Compound  Symmetry  System  observed  Method  Remark  Result
CrAu8Ga2  C2/m  -  -  r2SCAN meta-GGA  -  states at Fermi level with spin-orbit coupling 0.28 per eV per atom
D022-MgAl3  I4/mmm  -  -  r2SCAN meta-GGA  -  reflectance (450 nm) 88 %; reflectance (550 nm) 86 %; reflectance (633 nm) 84 %; reflectance (650 nm) 81 %
orthorhombic RhPtYLa  Amm2, orthorhombic  -  -  PET-MAD-S 1.6 (machine-learned potential)  -  formation energy -1.07 eV per atom
trigonal Mo2TaSi2C5  P3m1, trigonal  -  -  GGA-PBEsol  -  computed band gap 0.00 eV
orthorhombic FeMn3  Cmmm, orthorhombic  -  -  r2SCAN meta-GGA  -  states at the Fermi level 0.63 per eV per atom
NaMgF3  Cmcm  -  NaMgF3 (orthorhombic perovskite (neighborite), Pnma): density = 3.06 g/cm³  r2SCAN meta-GGA  -  energy above hull 28 meV/atom; cohesive energy 4.57 eV/atom; density 3.18 g/cm³
orthorhombic TiOF  Pmmn, orthorhombic  -  -  HSE06 hybrid DFT  -  computed band gap 2.32 eV
bixbyite In2O3  Ia-3, cubic  complex of a Ge-on-In substitution and a F-on-O substitution  -  HSE06 hybrid DFT  -  net spin moment (charge +2) 0 μB
Fm-3m Au(111) on Pca21 HfO2(110), fit 3  -  -  -  r²SCAN+rVV10  -  shortest distance across 2.33 Å; interface dipole 1.18 eV
orthorhombic AgSc3C  Imma, orthorhombic  -  -  r2SCAN meta-GGA  -  resistivity times mean free path along worst axis 34.9 ×10⁻¹⁶ Ω m²
tetragonal HfZnN2  I41/amd, tetragonal  (100) surface, HfZnN2 termination above HfZnN2  -  r2SCAN meta-GGA  -  outer atoms move out from slab middle (Zn) -0.08 Å; outer atoms move out from slab middle (Hf) -0.12 Å; outer atoms move out from slab middle (N) -0.02 Å
tetragonal Cu2CaSiSe4  I-42m, tetragonal  -  -  r2SCAN meta-GGA  -  distance to the next valence band 0.39 eV
Mn2Fe  I4/mmm  -  -  r2SCAN meta-GGA  -  net magnetic moment 0.00 μB per atom
Ag2ZnIn2  C2/c  -  -  r2SCAN meta-GGA  -  field gradient Vzz (In) 4.87 ×10²¹ V/m²; field gradient's asymmetry (In) 0.39; quadrupole coupling size (In) 90.9 MHz; highest NQR line (In) 15.0 MHz
cubic Cd3GeN  Pm-3m, cubic  using the Mg3GeN cell parameters  -  DFT-LDA  -  density of states within about 0.2 eV of the Fermi level 0.379 states/eV per atom
triclinic AuMnNa2Br6  P1, triclinic  -  -  r²SCAN+U+rVV10  -  mean Bader charge (Na) 0.88 e; mean Bader charge (Mn) 1.41 e; mean Bader charge (Au) 0.27 e; mean Bader charge (Br) -0.57 e
patronite VS4  -  sulfur–vanadium anti-site defect pair, charge: 0  -  r²SCAN+rVV10  ends as another defect, in which an exchanged atom lies far from the site that it was given  energy to exchange two nearby atoms 3.93 eV
HgNiO3  R-3  (10-14) surface, no spin  -  r²SCAN+U  may be polar  surface energy 1.05 J/m²
ZrIr6Al  P4/mmm  +2% uniaxial strain along [001], other dimensions held  -  HSE06 hybrid DFT  -  density of states within about 0.2 eV of the Fermi level 0.577 states/eV per atom; energy relative to the unstrained cell 7.420 meV/atom; uniaxial stress, positive in tension 8.133 GPa
La8Ge3SbTe4  R-3m  -  -  r²SCAN+rVV10  -  computed band gap 0.00 eV
tetragonal Pt8Ge  I4/mmm, tetragonal  -  -  r2SCAN meta-GGA  metallic, and in good metals electrons carry most of the heat  bulk over shear modulus 5.34; longitudinal sound speed 4.01 km/s; transverse sound speed 1.55 km/s; mean sound speed 1.76 km/s; Debye temperature 211 K; minimum lattice thermal conductivity 0.64 W/(m K)
8H-SiC  P63mc  Co on Si's site, site 2b at 1/3 2/3 0.12  -  r²SCAN with HSE06 band edges  -  zero phonon line (hole capture at charge 0) 1.35 eV; relaxation energy (hole capture at charge 0) 0.27 eV; mean phonon energy (hole capture at charge 0) 86 meV; lower bound on the Huang Rhys factor (hole capture at charge 0) 3.1; classical barrier to nonradiative capture (hole capture at charge 0) 1.09 eV; emission peak if radiative (hole capture at charge 0) 1.08 eV
tetragonal Ru5NbHf2B2  P4/mbm, tetragonal  -  -  r2SCAN meta-GGA  -  field gradient Vzz (Hf) 5.91 ×10²¹ V/m²; field gradient's asymmetry (Hf) 0.89; quadrupole coupling size (Hf) 482 MHz; highest NQR line (Hf) 94.4 MHz; field gradient Vzz (Nb) -0.89 ×10²¹ V/m²; field gradient's asymmetry (Nb) 0.00
ErAsSe  Pnma  -  -  r2SCAN meta-GGA  -  absorption of a small sphere in water (400 to 700 nm) 15 μm²/μm³; absorption of a small sphere in water (700 to 1350 nm) 3.2 μm²/μm³
tetragonal Hf3SiO8  I-42m, tetragonal  -  -  r2SCAN meta-GGA  without LO-TO splitting  highest zone-center phonon frequency 856 cm⁻¹
IrBi2  C2/m  -  -  SevenNet-l3i5 (machine-learned potential)  -  formation energy -0.01 eV per atom
tetragonal Au12Ba  I4/mmm, tetragonal  -  -  r2SCAN meta-GGA  -  states at the Fermi level per eV per atom of its element (Ba 5d) 0.30; states at the Fermi level per eV per atom of its element (Au 5d) 0.063
monoclinic Be3P2O8  C2/c, monoclinic  -  -  r2SCAN meta-GGA  -  distance to the next valence band 0.00 eV
trigonal Zn2SrP2  P-3m1, trigonal  start: r²SCAN  smallest direct gap = 1.89 eV (powder, diffuse reflectance)  G₀W₀@r²SCAN  -  least direct gap by G0W0 from r2SCAN 1.88 eV; excess of the least direct gap over the band gap by G0W0 from r2SCAN 0.209 eV
largely disordered Al3Ti gate electrode on a-HfO2, interfacial oxygen 4.5 nm⁻²  -  -  -  r²SCAN with HSE06 band edges  a learned potential made the glass; doubtful  hole barrier 4.395 eV
hexagonal Rh6MgAs4  P-6m2, hexagonal  -  -  r2SCAN meta-GGA  -  electron phonon coupling lambda 0.46; three lowest branches share of lambda 21 %; superconducting temperature 0.70 K; superconducting temperature anisotropic 0.70 K; superconducting temperature by McMillan's formula 0.80 K; superconducting temperature by Allen and Dynes formula 0.82 K
CaCoMnGe2  I-4m2  +0.5% biaxial strain in the (001) plane  -  GGA-PBEsol  -  density of states within about 0.2 eV of the Fermi level 0.521 states/eV per atom; spin polarisation near the Fermi level -22.18 %; largest spin moment on one atom 2.398 μB; energy relative to the unstrained cell 0.395 meV/atom; mean in-plane stress, positive in tension 0.684 GPa